First-principles data

[GGA-PBEsol] SrSc2O4 (Ama2), +1% biaxial strain in the (010) plane, other dimensions held: computed band-gap energy = 3.56 eV
[GW (G0W0 from r²SCAN)] Ag2CdSiTe3S (Cm): computed band-gap energy = 1.35 eV
[HISS] Zn2STe (P3m1), -1.2% biaxial strain in the (11-20) plane: computed band-gap energy = 1.56 eV [expt.: unstrained ZnS0.5Te0.5 (alloy): band gap 2.36 eV]
[GW (G0W0 from r²SCAN)] ScCr2VO6 (R3): computed band-gap energy = 1.74 eV
[r²SCAN] NaBiTe2 (R-3m): computed band-gap energy = 1.40 eV
[CAM-B3LYP] bismuth oxyiodate (Pca2_1), structure relaxed with r2SCAN+rVV10: computed band-gap energy = 6.45 eV [expt.: optical gap 3.13 eV (orthorhombic, powder, indirect, Tauc plot, UV-vis diffuse reflectance)]
[optB88-vdW] MgHg3RhNi (C2/m), at 8 GPa: computed band-gap energy = 0.00 eV
[HSE] tungsten ditelluride (Pmn2_1): computed band-gap energy = 0.00 eV [expt.: WTe2 (6-layer polytype, Pmn21): band gap 0.03 eV (film, doped, 2 layers, 10 K, ARPES)]
[r²SCAN+rVV10] Ca4Rh (Cmce): computed band-gap energy = 0.00 eV
[DD-RSH-CAM with spin-orbit coupling] Cu2InBSe4 (I-4): computed band-gap energy = 2.01 eV
[HSE] CoPd12Au3 (P4/mmm): computed band-gap energy = 0.00 eV
[HSE] CmAtBr2 (C2/m): computed band-gap energy = 3.85 eV
[r²SCAN] TaNbAsP (Pc), biaxial ε∥ = +0.5%, (010) plane: computed band-gap energy = 0.00 eV
[r²SCAN] Ca2Zn3Se4Te (R3m): computed band-gap energy = 1.08 eV
[TM] Ru12Al2Ge (I4/m): computed band-gap energy = 0.00 eV
[HSE] RbRhS2 (R3m), in the unit cell of CsRhS2: computed band-gap energy = 2.17 eV